DFT results

Q: What does r2SCAN give for Y2RuAg (P4/mmm)?
A: The absorption of a small sphere in water (400 to 700 nm) is 20 μm²/μm³ and the absorption of a small sphere in water (700 to 1350 nm) is 6.8 μm²/μm³.

Task: estimate the r2SCAN+rVV10 result for RbCdRhBr6 (P312).
Answer: electrons per atom (filled shells, Rb 4p) 6.0, band centre from the valence band top (filled shells, Rb 4p) -9.79 eV, electrons per atom (filled shells, Cd 4d) 10, band centre from the valence band top (filled shells, Cd 4d) -7.35 eV, electrons per atom (filled shells, Rh 4d) 7.8 and band centre from the valence band top (filled shells, Rh 4d) -1.86 eV

Q: What does r2SCAN give for NiPt (Pmmm)?
A: The largest spin moment within a sphere is 0.93 μB.
Experimentally, Ni0.5Pt0.5 (alloy, Fm-3m) has an ordered moment of 0.28 μB (for Ni, magnetic diffuse neutron scattering).

Q: What does PBEsol give for Ge2SnSiO8 (Pmmm) (+2% uniaxial strain along [001], other dimensions held)?
A: The hole mass (harmonic mean over directions) is 1.514 m_e, the energy relative to the unstrained cell is 5.208 meV/atom and the uniaxial stress, positive in tension is 8.667 GPa.